Simulation summary

formula & space group & case & functional & result & expt. \\
\hline
SrMgSb2 & I4/mmm & - & r2SCAN+rVV10 & nearest neighbours (Mg–Sb) 2.87 Å; nearest neighbours (Sb–Sb) 3.16 Å; nearest neighbours (Sr–Sb) 3.42 Å & - \\
Ruddlesden–Popper Sr$_{3}$Ti$_{2}$O$_{7}$ & - & with r2SCAN cell and atomic positions & r2SCAN with spin-orbit coupling & theoretical band gap 2.3 eV & band gap 3.22 eV (powder, photoelectrochemical photocurrent spectrum) \\